First-principles data

compound, space group, case, observed, functional, result
SnCoLi2S4, Pc, -, -, r2SCAN, isochoric heat capacity C_V at T = 50 K 40.8 J/(mol K); isochoric heat capacity C_V at T = 100 K 90.4 J/(mol K); isochoric heat capacity C_V at T = 200 K 152.0 J/(mol K); isochoric heat capacity C_V at T = 298 K 175.2 J/(mol K); isochoric heat capacity C_V at T = 600 K 192.8 J/(mol K); isochoric heat capacity C_V at T = 1000 K 196.8 J/(mol K)
HfZrTiNi4As3P, Pm, -, -, PBEsol+DMFT, linear specific heat coefficient γ 4.41 mJ/(mol K²)
CuBa2N2, I4/mmm, -, -, r2SCAN, energy above hull (E_hull) 80 meV atom⁻¹; atomization energy per atom 3.98 eV per atom; Fermi-level density of states 0.30 per eV per atom; band-structure Sommerfeld coefficient γ_band 3.60 mJ/(mol K²); ρ 5.66 g/cm³
InCoHf2, C2/m, -, -, r2SCAN, energy above hull (E_hull) 52 meV atom⁻¹; atomization energy per atom 5.25 eV per atom; Fermi-level density of states 0.76 per eV per atom; band-structure Sommerfeld coefficient γ_band 7.20 mJ/(mol K²); ρ 11.44 g/cm³; heat of formation with spin-orbit effects included -0.298 eV per atom
AgTe, C2/m, -, "AgTe (empressite, Pnma): density 7.51 g/cm³ (298 K)", r2SCAN+rVV10, energy above hull (E_hull) 107 meV atom⁻¹; atomization energy per atom 2.79 eV per atom; Fermi-level density of states 0.32 per eV per atom; band-structure Sommerfeld coefficient γ_band 1.48 mJ/(mol K²); ρ 7.71 g/cm³; heat of formation with spin-orbit effects included 0.049 eV per atom
Ca3Zn3Si, C2/m, -, -, r2SCAN, energy above hull (E_hull) 67 meV atom⁻¹; atomization energy per atom 2.54 eV per atom; Fermi-level density of states 0.54 per eV per atom; band-structure Sommerfeld coefficient γ_band 8.89 mJ/(mol K²); ρ 3.52 g/cm³
Ga2NbTa2, P4/mbm, -, -, PBEsol+DMFT, linear specific heat coefficient γ 4.360 mJ/(mol K²)
Nb3S4, P6_3/m, -, Sommerfeld coefficient 13.58 mJ/(mol K²), r2SCAN, superconducting gap parameter Δ 1.2 meV; relative width of the superconducting gap distribution 60 %; London penetration length 160 nm; coherence length ξ 19 nm; electronic specific heat coefficient γ including electron-phonon enhancement 18 mJ/(K² mol of formula units); sum of the spin-up and spin-down DOS at the Fermi energy 0.61 per eV per atom
SnTiHfC, P6_3mc, -, -, r2SCAN, energy above hull (E_hull) 19 meV atom⁻¹; atomization energy per atom 6.28 eV per atom; Fermi-level density of states 0.40 per eV per atom; band-structure Sommerfeld coefficient γ_band 3.80 mJ/(mol K²); ρ 9.19 g/cm³; heat of formation with spin-orbit effects included -0.798 eV per atom
CaNi2As2, P4/nmm, -, "CaNi2As2 (I4/mmm): Sommerfeld coefficient 9.3 mJ/(mol K²) (from 2 to 10 K, from the heat capacity, on a single crystal)", r2SCAN, energy above hull (E_hull) 9 meV atom⁻¹; atomization energy per atom 4.14 eV per atom; Fermi-level density of states 0.57 per eV per atom; band-structure Sommerfeld coefficient γ_band 6.70 mJ/(mol K²); ρ 6.31 g/cm³
Ta4ZnC3, P63/mmc, -, -, r2SCAN, energy above hull (E_hull) 21 meV atom⁻¹; atomization energy per atom 7.62 eV per atom; Fermi-level density of states 0.08 per eV per atom; band-structure Sommerfeld coefficient γ_band 1.44 mJ/(mol K²); ρ 13.53 g/cm³; heat of formation with spin-orbit effects included -0.602 eV per atom
IrRu7O16, Immm, -, -, r2SCAN, energy above hull (E_hull) 0.0 meV atom⁻¹; atomization energy per atom 5.19 eV per atom; Fermi-level density of states 0.35 per eV per atom; band-structure Sommerfeld coefficient γ_band 19.7 mJ/(mol K²); ρ 7.62 g/cm³; heat of formation with spin-orbit effects included -1.172 eV per atom
PdRhTiSe4, Cm, -, -, r2SCAN, energy above hull (E_hull) 10 meV atom⁻¹; atomization energy per atom 4.27 eV per atom; Fermi-level density of states 0.52 per eV per atom; band-structure Sommerfeld coefficient γ_band 8.61 mJ/(mol K²); ρ 7.02 g/cm³
Al6RhIr5, Cmmm, "(010) face, slab thickness = 6.3 Å", -, PBEsol+DMFT, linear specific heat coefficient γ 12.01 mJ/(mol K²)
Zn6LaCa2, P6/mmm, -, -, r2SCAN, energy above hull (E_hull) 28 meV atom⁻¹; atomization energy per atom 2.20 eV per atom; Fermi-level density of states 0.66 per eV per atom; band-structure Sommerfeld coefficient γ_band 14.04 mJ/(mol K²); ρ 5.09 g/cm³
Nb2Sn3S2Se8, P3m1, -, -, PBEsol+DMFT, linear specific heat coefficient γ 18.29 mJ/(mol K²)